Laboratory data

- Co3W3C (Fd-3m, 112 atoms per cell): cell volume V (measured) 1372 Å³, or 12.25 Å³ per atom
- Ca3PbO (Pm-3m, Z = 1, single crystal, 295 K, single-crystal X-ray diffraction): cell volume V (measured) 114.1 Å³, or 22.82 Å³ per atom
- KGdP4O12 (C2/c, Z = 4, diffraction): cell volume V (measured) 963.4 Å³, or 13.38 Å³ per atom
- TaAgF6 (P42/mcm, Z = 2, diffraction): cell volume V (measured) 239.6 Å³, or 14.98 Å³ per atom
- PbNCa3 (cubic antiperovskite, Pm-3m, Z = 1): cell volume V (measured) 121.7 Å³, or 24.33 Å³ per atom
- HoMn2 (C15 Cu2Mg type, Fd-3m, Z = 8): cell volume V (measured) 423.1 Å³, or 17.63 Å³ per atom
- SnWO4 (Pnna, Z = 4, diffraction): cell volume V (measured) 327.6 Å³, or 13.65 Å³ per atom
- Tc2Al (MoSi2 type, I4/mmm, Z = 2): cell volume V (measured) 83.98 Å³, or 14.00 Å³ per atom
- YbRhSn (P-62m, 9 atoms per cell, single crystal, single-crystal X-ray diffraction): cell volume V (measured) 180.1 Å³, or 20.01 Å³ per atom
- B (R-3m, hexagonal axes, 36 atoms per cell, diffraction): cell volume V (measured) 263.5 Å³, or 7.32 Å³ per atom
- Mg (hcp, P63/mmc, 2 atoms per cell, 298 K): cell volume V (measured) 46.11 Å³, or 23.06 Å³ per atom
- Fe2SiO4 (spinel, Fd-3m, 56 atoms per cell, single crystal, 293 K, X-ray diffraction): cell volume V (measured) 558.9 Å³, or 9.98 Å³ per atom
- C5H3F3NO (P-1, Z = 2, 294 K, diffraction): cell volume V (measured) 276.6 Å³, or 10.64 Å³ per atom
- Sc3Mn3Al7Si5 (P63/mmc, 36 atoms per cell, 299 K, diffraction): cell volume V (measured) 548.8 Å³, or 15.24 Å³ per atom
- ZrCr2 (C14 (MgZn2 type), P63/mmc, Z = 4, 298 K, X-ray diffraction): cell volume V (measured) 185.7 Å³, or 15.48 Å³ per atom
- Zr3Ag (P4/mmm, Z = 1, diffraction): cell volume V (measured) 83.1 Å³, or 20.78 Å³ per atom
- Cu (Fm-3m, 4 atoms per cell): cell volume V (measured) 47.2 Å³, or 11.80 Å³ per atom
- Zr2SeC (211 MAX phase, hexagonal, P63/mmc, Z = 2, powder, XRD Rietveld refinement): cell volume V (measured) 129.9 Å³, or 16.24 Å³ per atom
- Sn2Pt (Fm-3m, Z = 4, diffraction): cell volume V (measured) 266.2 Å³, or 22.19 Å³ per atom
- C4S3Cl4 (P-1, 22 atoms per cell, 180 K, diffraction): cell volume V (measured) 465.9 Å³, or 21.18 Å³ per atom
- NbN (fcc, Fm-3m, Z = 4, 298 K): cell volume V (measured) 84.8 Å³, or 10.60 Å³ per atom
- Mn3GeC (I4/mcm, 20 atoms per cell, diffraction): cell volume V (measured) 233.5 Å³, or 11.68 Å³ per atom
- Fe3P (D0_e, I-4, Z = 8): cell volume V (measured) 370 Å³, or 11.56 Å³ per atom
- Nb6Ni16Ge7 (Mg6Cu16Si7 type, Fm-3m, 116 atoms per cell): cell volume V (measured) 1491 Å³, or 12.86 Å³ per atom
- C9H9CuIN3 (P-1, Z = 2, 100 K, diffraction): cell volume V (measured) 521.1 Å³, or 11.33 Å³ per atom
- FeNi2S4 (violarite, Fd-3m, Z = 8, powder X-ray diffraction): cell volume V (measured) 847.9 Å³, or 15.14 Å³ per atom
- Cs2MnF6 (Fm-3m, 36 atoms per cell, powder, Debye-Scherrer X-ray diffraction): cell volume V (measured) 709.7 Å³, or 19.71 Å³ per atom
- UP2H2CO9 (Pna21, Z = 4, 193 K, diffraction): cell volume V (measured) 807.1 Å³, or 13.45 Å³ per atom
- RbSm3F10 (Fm-3m, Z = 8, 293 K, diffraction): cell volume V (measured) 1667 Å³, or 14.89 Å³ per atom
- Cr2AlC (P63/mmc, 8 atoms per cell, polycrystal): cell volume V (measured) 90.67 Å³, or 11.33 Å³ per atom
- Cs2TiP2O8 (Pnma, 52 atoms per cell, 293 K, diffraction): cell volume V (measured) 925.7 Å³, or 17.80 Å³ per atom
- Cs2K2TeO5 (P42/mnm, Z = 4, diffraction): cell volume V (measured) 805.2 Å³, or 20.13 Å³ per atom